First-principles data

B2 AgSc [Pm3̄m, #221], at 2.5 GPa by revPBE → volume 20 Å³/atom [observed: AgSc (Pm-3m) at ambient pressure: volume = 19.86 Å³/atom (diffraction)]
PtPo₂ [P3̄m1, #164] by r²SCAN+rVV10 → density 12.28 g/cm³, cohesive energy 3.96 eV/atom, states at Fermi level 0.429 per eV per atom
Fe₂Sr₆O₉ [Cmmm, #65] by r²SCAN+U → largest atomic moment 3.70 μB, magnetisation 0.00 T, lead of parallel spins over the best other order -245.8 meV per magnetic atom
(101̄0)-oriented WZ aluminium arsenide surface, 7.0 Å film by r²SCAN+D3(BJ) (remark: doubtful: it includes the strain energy of another functional's geometry) → surface energy 0.9 J/m2
RhSrGe [P4/nmm, #129] by r²SCAN+rVV10 → formation energy -0.8 eV/atom
YGaN2 [P3m1], -2.25% biaxial strain in the (11-20) plane by GW (G0W0@PBE) → theoretical smallest direct gap 1.643 eV
CaBr2 [Fm-3m] by revTPSS → volume 30 Å³/atom [observed: CaBr2 (Pnnm): volume = 32.74 Å³/atom (diffraction)]
Li₂CP₂ [I4/mmm, #139] by WC → lowest optical phonon at the zone centre (negative if imaginary) 81.53 cm⁻¹
SrSO4 [Cmcm] by r²SCAN+rVV10 → magnetic moment 0.0 μB/atom
Ga₂La [P6/mmm, #191] by PBEsol → formation energy -0.7 eV/atom [observed: formation enthalpy = -208 kJ/mol (by direct synthesis calorimetry)]
FeLa₂N₃ [Immm, #71] by r²SCAN → largest atomic moment 2.33 μB, magnetisation 0.00 T, lead of parallel spins over the best other order -150 meV per magnetic atom
BiTl₂NaF₆ [Fm3̄m, #225] by HSE06 → theoretical least direct gap 4.93 eV, density 6.70 g/cm³, energy above competing phases 24 meV/atom
(001)-oriented CuBa₂O₂Br surface [Pmmn, #59] by r²SCAN+rVV10 → surface ionization energy 3.9 eV
FeLaNaO₄ [P4/nmm, #129] by r²SCAN+U (remark: the magnetic order is undecided) → largest atomic moment 3.23 μB, magnetisation 0.52 T, size of the spin polarisation at Fermi level 100 %, lead of parallel spins over the best other order 2 meV per magnetic atom
BeCaK₂F₆ [Fm3̄m, #225] by r²SCAN+rVV10 → density 3.17 g/cm³, energy above competing phases 143 meV/atom, cohesive energy 4.82 eV/atom
TaBaLiO₄ [I4̄, #82] by r²SCAN → density 5.58 g/cm³, energy above competing phases 108 meV/atom, cohesive energy 6.27 eV/atom
SnSSe [P3m1], sheet, 3 layers by BLYP+D3 → cleavage energy 0.4 J/m2
3C-carborundum, -3.6% biaxial strain in the (001) plane by PET-OMAD-S (machine-learned potential) → energy relative to the unstrained cell 36.54 meV/atom, mean in-plane stress, positive in tension -16.52 GPa
MgSbAsO₆ [P312, #149] by HSE06 → magnetic moment 0.0 μB/atom
Sc2NS [R-3m] by r²SCAN → resistivity at 300 K of a square wire 8 nm wide in r2SCAN 36.3 μΩ cm
Eu₂CaTe₃ [P6₃22, #182] by r²SCAN → formation energy -1.9 eV/atom
manganese(II) niobate [R3, #146] by r²SCAN+U → largest atomic moment 4.16 μB, magnetisation 0.00 T, lead of parallel spins over the best other order -8 meV per magnetic atom
γ-TiAl [P4/mmm], +1% uniaxial strain along [110] by RPBE → density of states within about 0.2 eV of the Fermi level 0.919 states/eV per atom, mean Fermi velocity 3.654 10⁵ m/s, Drude plasma energy (mean over directions) 4.765 eV, resistivity times mean free path, ρλ (mean over directions) 8.995 10⁻¹⁶ Ω m², energy relative to the unstrained cell 0.606 meV/atom, uniaxial stress, positive in tension 1.227 GPa
niobium(II) oxide [Pm3̄m, #221] by PBEsol → bulk modulus 265 GPa
NaZrSe2 [R-3m] by r²SCAN → volume 23 Å³/atom
Cu2GaAlSe4 [I-4] by r²SCAN+rVV10 → density 5.22 g/cm³, energy above competing phases 1 meV/atom, cohesive energy 3.88 eV/atom
FeMnLi₂O₄ [C2/c, #15] by PBE+U → formation energy -2.0 eV/atom
YbSb₂O₄Cl [P2₁/c, #14] by r²SCAN → formation energy -2.1 eV/atom
GeSiO₄ [Cmmm, #65] by LDA → volume 8 Å³/atom
manganese disilicide [Fm3̄m, #225] by LDA (remark: doubtful) → volume 13 Å³/atom
Au₂CuRb [P6/mmm, #191] by r²SCAN+rVV10 → magnetic moment 0.0 μB/atom
AgNb₄Hf₂ [I4/mmm, #139] by r²SCAN → formation energy 0.0 eV/atom